| Formula | Symmetry | Case | Theory | Average volume per atom [Å³ per atom] | experiment |
|---|---|---|---|---|---|
| Zr₂AlSi₂ | Immm, no. 71 | - | DFT (PBEsol) | 16.9 | - |
| BaGe₇N₁₀ | Pc, no. 7 | - | DFT (r2SCAN) | 13.9 | - |
| chalcopyrite AgGaS₂ | I-42d, no. 122 | - | WC | 21.3 | volume = 21.30 Å³/atom (diffraction) |
| Sr₄Al₅ | P6₃/mmc, no. 194 | - | DFT (r2SCAN) | 28.7 | - |
| SrMg₂As₂ | P-3m1, no. 164 | - | r2SCAN+rVV10 | 24.8 | - |
| Sr₂PdPt₃Sb₄ | P-4m2, no. 115 | - | DFT (r2SCAN) | 23.4 | - |
| BiTe | Fm-3m, no. 225 | +0.75% (001) biaxial strain | WC | 33.1 | unstrained BiTe (Fm-3m): volume = 33.85 Å³/atom (diffraction) |
| KMnVTe₃ | P2₁/m, no. 11 | - | r2SCAN+rVV10 | 29.6 | - |
| La2Pt8Si | Amm2 | - | DFT (r2SCAN) | 18.8 | - |
| Cr₂RuSe₄ | P-1, no. 2 | - | DFT (r2SCAN) | 20.7 | - |
| Ga₂Al₂As₃Sb | Amm2, no. 38 | - | DFT (PBEsol) | 24.2 | - |
| GaAl₂BP₄ | Pmm2, no. 25 | at 1.5 GPa | PBEsol+D3(BJ) | 17.4 | - |